Computed values

| Crystal | Space group | System | Functional | Remark | Result | observed |
|---|---|---|---|---|---|---|
| Co2Ca2BSi | Immm | -3% biaxial strain in the (100) plane, other dimensions held | DFT (PBEsol) | - | electronic density of states near the Fermi level (within about 0.2 eV) 0.469 states/eV per atom; E(ε) − E(0) 21.14 meV/atom; average in-plane stress (σ_xx + σ_yy)/2 (tensile > 0) -7.065 GPa | - |
| Li2Cs2SiS4 | P-1 | - | r²SCAN+rVV10 | - | 5p orbital population per Cs atom (occupied states) 6.0; occupied Cs 5p band centre relative to the VBM -7.64 eV; 3p orbital population per Si atom (occupied states) 2.2; 3p orbital population per S atom (occupied states) 5.1; occupied S 3p band centre relative to the VBM -1.56 eV | - |
| BeHg2Te3 | Cmc2_1 | Te self-interstitial (Te_i) | r²SCAN+rVV10 with HSE06 band edges | - | (2+/+) level relative to the valence band maximum 0.05 eV; (2+/+) level's depth below the conduction band minimum 1.17 eV; (+/0) level relative to the valence band maximum 0.16 eV; (+/0) level's depth below the conduction band minimum 1.06 eV | - |
| cubic CdSe | F-43m | neutral missing Se atom (v_Se), Se-rich | r²SCAN+rVV10 | - | defect formation enthalpy ΔH_f 3.00 eV | - |
| CuAl3Se5 | P1 | - | r2SCAN meta-GGA | - | conduction-band effective mass 21° off the ac-plane normal 0.20 m₀; electron effective mass in a direction tilted 6 degrees from the a axis 0.21 m₀; electron effective mass at 21° from c* 0.23 m₀ | - |
| LiWCl6 | P1 | - | r²SCAN+U+rVV10 shifted to the HSE06 gap | - | refractive index extrapolated to infinite wavelength 2.16; electronic contribution to the dielectric constant 4.65; refractive index n (λ = 589 nm) 2.35; birefringence in the long-wavelength limit 0.029; birefringence at 589 nm 0.151; direct optical absorption onset E_onset at 1 μm⁻¹ 1.34 eV | - |
| YBO2Se | Cmc21 | Se on B's site | r²SCAN with HSE06 band edges | - | (0/−) level relative to the valence band maximum 1.28 eV; (0/−) level's depth below the conduction band minimum 2.00 eV; (−/3−) level relative to the valence band maximum 2.33 eV; (−/3−) level's depth below the conduction band minimum 0.96 eV | - |
| Al6GaBN8 | P-4m2 | -1% biaxial strain in the (001) plane | HSE06 hybrid DFT | - | calculated direct gap E_g,dir 4.492 eV | - |
| CuRu2Lu3 | P4/mmm | - | r2SCAN meta-GGA | - | principal component of the electric field gradient at the ruthenium site 2.94 ×10²¹ V/m²; Ru quadrupolar asymmetry parameter η_Q 0.00; abs(C_Q) for Ru 32.7 MHz; highest nuclear quadrupole resonance frequency of ruthenium 9.82 MHz; principal component of the electric field gradient at the copper site -3.11 ×10²¹ V/m²; Cu quadrupolar asymmetry parameter η_Q 0.00 | - |
| K2Cs2Se | R-3m | - | r2SCAN meta-GGA | - | volume 61.4 Å^3/atom | - |
| Na3CrNp2S6 | C2/m | - | r2SCAN meta-GGA | - | Cr–S nearest-neighbor distance 2.51 angstrom; Np–S nearest-neighbor distance 2.77 angstrom; Na–S nearest-neighbor distance 2.84 angstrom | - |
| SnCdAg2Se4 | Pc | - | r2SCAN meta-GGA | - | net spin moment 0.00 μ_B/atom | - |
| CuSrSbOSe2 | P2_1/m | missing Sr atom (v_Sr), in the growth that favours it most | r²SCAN with HSE06 band edges | further charges may be stable | formation energy (E_F = E_g/2) 0.86 eV | - |
| IrTl2LiCl6 | P-3m1 | - | r²SCAN+rVV10 shifted to the HSE06 gap | - | direct optical absorption onset E_onset at 1 μm⁻¹ 3.48 eV; calculated absorption edge offset above E_g 0.24 eV; direct optical absorption onset E_onset at 10 μm⁻¹ 5.26 eV; α at 589 nm (direct transitions only) 0.00 per μm; ideal solar cell efficiency η (thickness L = 0.5 μm, direct absorption) 1.3 % | - |
| GaGd3O6 | Cm | - | DFT (PBEsol) | - | volume 14.8 Å^3/atom | GaGd3O6 (Cmc21): volume = 13.89 Å³/atom (diffraction) |
| Mg3Se2S | Cc | at 300 K | r²SCAN+rVV10 | - | frequency at 50% cumulative lattice thermal conductivity 47 cm-1; frequency at 90% cumulative lattice thermal conductivity 102 cm-1 | - |
| ordered Hf0.75Zr0.25S2 | R-3m | - | r²SCAN+rVV10 | - | stiffness coefficient c11 147 GPa; stiffness coefficient c12 28.6 GPa; stiffness coefficient c13 9.6 GPa; stiffness coefficient c33 33.3 GPa; stiffness coefficient c44 4.6 GPa; stiffness coefficient c14 1.2 GPa | - |
| CdAg2O4 | I4_1/a | CB electrons | HSE06 + spin-orbit coupling | - | Seebeck coefficient S at T = 300 K and doping concentration 1e+18 cm⁻³ -571 μV/K; Seebeck coefficient S at T = 300 K and doping concentration 1e+19 cm⁻³ -373 μV/K; Seebeck coefficient S at T = 300 K and doping concentration 1e+20 cm⁻³ -184 μV/K; Seebeck coefficient S at T = 300 K and doping concentration 1e+21 cm⁻³ -52 μV/K | - |
| TiCrN2 | R-3m | - | r2SCAN meta-GGA | - | Cr-3d N(E_F) per eV per Cr atom 0.20; Ti-3d N(E_F) per eV per Ti atom 0.68; N-2p N(E_F) per eV per N atom 0.060 | - |
| Ga2Ta3Zr | Fmm2 | - | r2SCAN meta-GGA | - | stiffness coefficient c11 325 GPa; stiffness coefficient c12 97.8 GPa; stiffness coefficient c13 114 GPa; stiffness coefficient c22 333 GPa; stiffness coefficient c23 102 GPa; stiffness coefficient c33 311 GPa | - |
| Ir6NiW5 | Immm | - | r2SCAN meta-GGA | - | optical reflectivity R at 450 nm 60 %; optical reflectivity R at 550 nm 62 %; optical reflectivity R at 633 nm 63 %; optical reflectivity R at 650 nm 64 % | - |
| YPd6Ge4 | P-6m2 | - | r2SCAN meta-GGA | - | unscreened free-electron (Drude) plasma energy 3.13 eV; smallest principal Drude plasma energy ħω_p 2.99 eV; ħω of the lowest plasmon 16.60 eV; total solar absorptance of an opaque surface 44 %; light transmittance τ_v of a 10 nm layer 23 %; hyperbolic window width 0.00 eV | - |
| La2CuPtO6 | P21/c | - | r²SCAN shifted to the HSE06 gap | - | refractive index extrapolated to infinite wavelength 2.49; electronic contribution to the dielectric constant 6.19; refractive index n (λ = 589 nm) 2.82; birefringence in the long-wavelength limit 0.050; birefringence at 589 nm 0.189; direct optical absorption onset E_onset at 1 μm⁻¹ 2.24 eV | - |
| TiInAgS3(010) surface | Cmcm | 22.7 Å film | DFT (PBEsol) | - | WF 4.40 eV | - |